PBEsol+DMFT run on tetragonal Cr2B finished: electronic heat capacity coefficient γ = 8.190 mJ/(mol K²) [experiment: Cr2B (Fddd): Sommerfeld coefficient 11.1 mJ/(mol K²) (from 2 to 10 K, from the heat capacity, on a polycrystal)]
PBEsol+DMFT run on intermetallic Hf2MoPd(110) (space group Fm-3m, No. 225), t_film = 6.9 Å finished: electronic heat capacity coefficient γ = 9.844 mJ/(mol K²)
PBEsol+DMFT run on Nb3ON2 (space group P4/mmm, No. 123) finished: electronic heat capacity coefficient γ = 7.770 mJ/(mol K²)
PBEsol+DMFT run on NiPbO3 (nickel lead oxide) (space group R3c, No. 161) finished: electronic heat capacity coefficient γ = 12.415 mJ/(mol K²)
PBEsol+DMFT run on FeAl (space group Pm-3m) finished: electronic heat capacity coefficient γ = 11.276 mJ/(mol K²)
PBEsol+DMFT run on CsCl-type CoSi finished: electronic heat capacity coefficient γ = 6.496 mJ/(mol K²) [experiment: CoSi (P213): Sommerfeld coefficient 1.3 mJ/(mol K²)]
PBEsol+DMFT run on ScHfMo4 (space group F-43m), at 10 GPa finished: electronic heat capacity coefficient γ = 11.244 mJ/(mol K²)
PBEsol+DMFT run on CaFeRhP2 (calcium iron rhodium phosphide) (space group F222, No. 22), I-4m2 atomic arrangement finished: electronic heat capacity coefficient γ = 10.465 mJ/(mol K²)
PBEsol+DMFT run on Ti4SiC2N3 (space group R3m, No. 160) finished: electronic heat capacity coefficient γ = 10.94 mJ/(mol K²)
PBEsol+DMFT run on intermetallic BaSrRhPb (space group R3m, No. 160) finished: electronic heat capacity coefficient γ = 14.492 mJ/(mol K²)
PBEsol+DMFT run on intermetallic TiAuZnAl (space group Pmmm, No. 47) finished: electronic heat capacity coefficient γ = 6.072 mJ/(mol K²)
PBEsol+DMFT run on V3MoN4 (vanadium molybdenum nitride) (space group P-6m2, No. 187) finished: electronic heat capacity coefficient γ = 7.864 mJ/(mol K²)
PBEsol+DMFT run on SrRu2Si2 (space group I4/mmm) finished: electronic heat capacity coefficient γ = 5.090 mJ/(mol K²)
PBEsol+DMFT run on TaWMo2Co12 (space group P-6m2), +1% biaxial strain in the (0001) plane finished: electronic heat capacity coefficient γ = 82.43 mJ/(mol K²)
PBEsol+DMFT run on intermetallic FeAlSn (space group I4mm, No. 107), +2.25% (001) biaxial strain, out-of-plane dimension fixed finished: electronic heat capacity coefficient γ = 39.42 mJ/(mol K²)
PBEsol+DMFT run on HfZr2MoN4 (hafnium zirconium molybdenum nitride) (space group Pmmm, No. 47) finished: electronic heat capacity coefficient γ = 7.896 mJ/(mol K²)
PBEsol+DMFT run on VW3CN3 (space group Amm2, No. 38), in the NbW3CN3 lattice finished: electronic heat capacity coefficient γ = 9.432 mJ/(mol K²)
PBEsol+DMFT run on LaFeSi (lanthanum iron silicide) (space group P4/nmm, No. 129), -1.5% isotropic strain within the (100) plane finished: electronic heat capacity coefficient γ = 9.363 mJ/(mol K²)
PBEsol+DMFT run on intermetallic MgTiIrZn (space group F-43m, No. 216) finished: electronic heat capacity coefficient γ = 8.100 mJ/(mol K²)
PBEsol+DMFT run on intermetallic TiW2AgAl5(010) (space group Fmm2, No. 42), t_film = 6.7 Å finished: electronic heat capacity coefficient γ = 16.272 mJ/(mol K²)
PBEsol+DMFT run on intermetallic Sc2Ni2Zn (space group Immm, No. 71) finished: electronic heat capacity coefficient γ = 8.090 mJ/(mol K²)
PBEsol+DMFT run on Mg3Ru (space group P63/mmc) finished: electronic heat capacity coefficient γ = 5.980 mJ/(mol K²)
PBEsol+DMFT run on ReCo2Ge (rhenium cobalt germanide) (space group Fm-3m, No. 225) finished: electronic heat capacity coefficient γ = 23.224 mJ/(mol K²)
PBEsol+DMFT run on ScNb3C2P2 (space group P3m1, No. 156), under uniaxial strain of +1% in the [1-100] direction finished: electronic heat capacity coefficient γ = 4.624 mJ/(mol K²)